beta-zirconium chloronitride | hybrid DFT (HSE06) | computed band gap: 2.74 eV; vs measured: band gap 3.0 eV
hexagonal Ba1 Si1 Zn1 (P6₃/mmc, no. 194) | hybrid DFT (HSE06) | density: 4.70 g/cm³ | energy above competing phases: -47 meV/atom